Calculations on monoclinic Na5TeO6 [C2/m, No. 12] with HSE06 hybrid DFT yield a calculated minimum direct energy gap of 0.49 eV.

With r2SCAN meta-GGA, we obtain for monoclinic Ag2Hg2Te3O12 [P2_1/c, No. 14] a calculated minimum direct energy gap of 0.55 eV and a calculated energy gap including spin-orbit interaction of 0.50 eV.

Calculations on thortveitite-type Mg2As2O7 [C2/m] with HSE06 hybrid DFT yield a calculated minimum direct energy gap of 5.52 eV and a calculated energy gap including spin-orbit interaction of 5.52 eV.

Calculations on NaCo2F5 [Cmcm] with HSE06 hybrid DFT yield a calculated minimum direct energy gap of 5.05 eV.

Calculations on rhombohedral boron monoselenide (BSe) [R3m, No. 160] with HSE06 hybrid DFT yield a calculated minimum direct energy gap of 3.96 eV and a calculated energy gap including spin-orbit interaction of 2.61 eV.

Calculations on cubic AgSc5Te8 [F-43m, No. 216] with HSE06 hybrid DFT yield a calculated minimum direct energy gap of 1.41 eV, a calculated energy gap including spin-orbit interaction of 1.17 eV and a calculated smallest direct gap including spin–orbit coupling (SOC) of 1.17 eV.

Calculations on rhombohedral Lu3InO6 [R-3, No. 148] with HSE06 hybrid DFT yield a calculated minimum direct energy gap of 5.16 eV.

Calculations on CsHgCl2 [I4/mmm] with HSE06 hybrid DFT yield a calculated minimum direct energy gap of 0.09 eV, a calculated energy gap including spin-orbit interaction of 0.09 eV and a calculated smallest direct gap including spin–orbit coupling (SOC) of 0.09 eV.

With HSE06 hybrid DFT, we obtain for erniggliite (Tl2SnAs2S6) a calculated minimum direct energy gap of 1.80 eV, a calculated energy gap including spin-orbit interaction of 1.65 eV and a calculated smallest direct gap including spin–orbit coupling (SOC) of 1.78 eV. Experimentally, Tl2SnAs2S6 (P-3) has a band gap of 1.68 eV (powder, diffuse reflectance).

With HSE06 hybrid DFT, we obtain for Sr5(AsO4)3F apatite a calculated minimum direct energy gap of 6.13 eV and a calculated energy gap including spin-orbit interaction of 6.10 eV.

Calculations on Rb6ICl5 [C2/m] with HSE06 hybrid DFT yield a calculated minimum direct energy gap of 5.46 eV, a calculated energy gap including spin-orbit interaction of 5.21 eV and a calculated smallest direct gap including spin–orbit coupling (SOC) of 5.21 eV.

With HSE06 hybrid DFT, we obtain for triclinic LaNCl3 [P-1, No. 2] a calculated minimum direct energy gap of 5.83 eV and a calculated energy gap including spin-orbit interaction of 5.73 eV.

Calculations on rhombohedral K3AsO3S [R3c, No. 161] with HSE06 hybrid DFT yield a calculated minimum direct energy gap of 4.76 eV and a calculated energy gap including spin-orbit interaction of 4.74 eV.

With HSE06 hybrid DFT, we obtain for Rb2TcI4Br2 [C2/m] a calculated minimum direct energy gap of 1.96 eV.

Calculations on mixed-valence perovskite CsAuCl3 (geometry: r2SCAN-rVV10) with r²SCANh yield a calculated minimum direct energy gap of 0.98 eV.

Calculations on half-Heusler ScPdBi [F-43m, No. 216] with HSE06 hybrid DFT yield a calculated minimum direct energy gap of 0.58 eV, a calculated energy gap including spin-orbit interaction of 0.23 eV and a calculated smallest direct gap including spin–orbit coupling (SOC) of 0.53 eV.

With HSE06 hybrid DFT, we obtain for monoclinic MgNiGe2O6 [C2/c, No. 15] a calculated minimum direct energy gap of 4.30 eV.

With HSE06 hybrid DFT, we obtain for monoclinic rubidium ozonide (RbO3) [P2_1, No. 4] a calculated minimum direct energy gap of 3.39 eV.

Calculations on monoclinic Cs2UCl2F4 [C2/m, No. 12] with HSE06 hybrid DFT yield a calculated minimum direct energy gap of 3.76 eV.

Calculations on monoclinic Sr3CuRhO6 [C2/c, No. 15] with HSE06 hybrid DFT yield a calculated minimum direct energy gap of 1.65 eV.

With r2SCAN meta-GGA, we obtain for Pb4Ti2Ta2O13 [Imm2] a calculated minimum direct energy gap of 2.40 eV and a calculated energy gap including spin-orbit interaction of 1.86 eV.

With HSE06 hybrid DFT, we obtain for Ba2Cu3VS6 [C2/c] a calculated minimum direct energy gap of 1.66 eV and a calculated energy gap including spin-orbit interaction of 1.55 eV.

With r²SCAN+rVV10, we obtain for monoclinic PdIn2Se4 [P2_1/c, No. 14] a calculated minimum direct energy gap of 1.06 eV.

Calculations on triclinic Ge2S5 [P-1, No. 2] with HSE06 hybrid DFT yield a calculated minimum direct energy gap of 3.04 eV and a calculated energy gap including spin-orbit interaction of 2.98 eV.